Crystal, Space group, System, experiment, Functional, Remark, Result
C12H8CoN4, "C2/c, No. 15", -, -, r²SCAN+rVV10, -, distance to the next valence band of its spin 0.19 eV
monolayer GeS/Ag(100) interface, -, -, -, r²SCAN+rVV10 with HSE06 band edges, "this method failed a lab check: a barrier's change between two contacts, against spectra", electron barrier 0.75 eV; hole barrier 1.649 eV
ClF4Pu2, "R-3m, No. 166", -, -, r²SCAN+U, -, theoretical whole band gap of the insulating spin 6.78 eV
La5Sn4, "C2/m, No. 12", -, -, DFT-r2SCAN, -, magnetisation 0.014 T; spin polarisation at Fermi level -3 %
ordered Sr0.5Ca1.5Au, "Pmc21, No. 26", -, -, DFT-r2SCAN, -, resistivity times mean free path along worst axis 29.9 ×10⁻¹⁶ Ω m²
ordered In0.2Al0.8N, "I-4, No. 82", -, "In0.2Al0.8N (alloy, P63mc): band gap = 4.44 eV (film, in the basal plane, 300 K, spectroscopic ellipsometry)", DFT-PBEsol, -, theoretical smallest direct gap 2.779 eV
AuSbSe, "Pca21, No. 29", -, -, r²SCAN+rVV10 shifted to the HSE06 gap, -, theoretical onset above band gap 0.29 eV; onset of direct absorption at 10 per μm 1.45 eV; direct absorption at 589 nm 52 per μm; efficiency of an ideal solar cell 0.5 μm thick by direct absorption 15.5 %
AgAlSe4Si, "I-4, No. 82", -, -, r²SCAN+rVV10, -, "rms displacement at 298 K (Ag, c) 0.155 Å; rms displacement at 298 K (Ag, perpendicular to c) 0.148 Å; rms displacement at 298 K (Al, c) 0.104 Å; rms displacement at 298 K (Al, perpendicular to c) 0.111 Å; rms displacement at 298 K (Si, c) 0.098 Å; rms displacement at 298 K (Si, perpendicular to c) 0.096 Å"
Au2BaS6Te2, "P-1, No. 2", -, -, r²SCAN+rVV10, -, elastic constant (C24) -4.5 GPa; elastic constant (C25) 4.3 GPa; elastic constant (C26) -1.2 GPa; elastic constant (C34) -8.2 GPa; elastic constant (C35) 10.4 GPa; elastic constant (C36) -5.3 GPa
MnSe3Zn2, "Cc, No. 9", -, -, r²SCAN and PBEsol+U, -, elastic constant (C46) -8.4 GPa
NaSe2Ti, "R-3m, No. 166", -, -, DFT-r2SCAN, -, shear modulus 33.8 GPa; Young's modulus 83.2 GPa; Poisson ratio 0.23; density 4.48 g/cm³; hydrostatic bulk modulus 51.5 GPa; universal anisotropy index 0.49
B2BaH2O5, "P2/c, No. 13", -, -, DFT-r2SCAN, -, bulk modulus 93 GPa
Fm-3m Ag(111) on I4/mmm Tb2O2Te(103), -, -, -, r²SCAN+rVV10, this method failed a lab check: work of separation, work of separation 1.02 J/m²
GaGeP, "P3m1, No. 156", -, -, r²SCAN+SOC, -, formation energy -0.31 eV per atom
molybdenum(VI) oxide-II, "P21/m, No. 11", -, "MoO3 (orthorhombic alpha-MoO3, Pnma): smallest direct gap = 3.2 eV (nanostructure, diffuse reflectance spectroscopy)", M08-SO, -, theoretical smallest direct gap 7.421 eV
As2BaO11Ta2, "R-3m, No. 166", holes, -, r²SCAN+SOC, -, Seebeck coefficient at 900 K (doping 1e+18 per cm³) 832 μV/K; Seebeck coefficient at 900 K (doping 1e+19 per cm³) 634 μV/K; Seebeck coefficient at 900 K (doping 1e+20 per cm³) 436 μV/K; Seebeck coefficient at 900 K (doping 1e+21 per cm³) 239 μV/K
1T'-molybdenum ditelluride, -, -, -, r²SCAN+rVV10, -, elastic constant (C11) 151 GPa; elastic constant (C12) 39.7 GPa; elastic constant (C13) 18.7 GPa; elastic constant (C22) 117 GPa; elastic constant (C23) 25.0 GPa; elastic constant (C33) 29.2 GPa
Cl8Mn3Tl2, "C2/m, No. 12", -, -, r²SCAN+U+rVV10, without LO-TO splitting, highest zone-center phonon frequency 251 cm⁻¹
HfGa2-type Al2Ti, -, -, -, DFT-r2SCAN, -, highest phonon energy 49 meV
ScFe3, R-3m, -, -, r²SCAN+rVV10, -, density of states within about 0.4 eV of the Fermi level 0.733 states/eV per atom; spin polarisation near the Fermi level -48.74 %; largest spin moment on one atom 2.614 μB
TiW7, P4/mmm, -, -, DFT-r2SCAN, -, plasma energy 6.1 eV; root mean square Fermi speed 0.81 ×10⁶ m/s; states of both spins at Fermi level 0.34 per eV per atom; electron phonon coupling lambda 0.17; transport electron phonon coupling 0.18; phonon energy below which half of the transport coupling lies 21 meV
RbMgPO4·6H2O, "Pmn21, No. 31", -, -, r²SCAN+rVV10, -, theoretical band gap 5.42 eV
InKO8Se2, "R-3, No. 148", -, -, DFT-r2SCAN, -, electron mass (in the ab plane) 0.50 m_e; electron mass (along c) 0.72 m_e
RbDy2Cl7, Pnma, -, -, r²SCAN+rVV10, -, elastic constant (C11) 24.6 GPa; elastic constant (C12) 6.9 GPa; elastic constant (C13) 11.9 GPa; elastic constant (C22) 64.4 GPa; elastic constant (C23) 24.8 GPa; elastic constant (C33) 73.3 GPa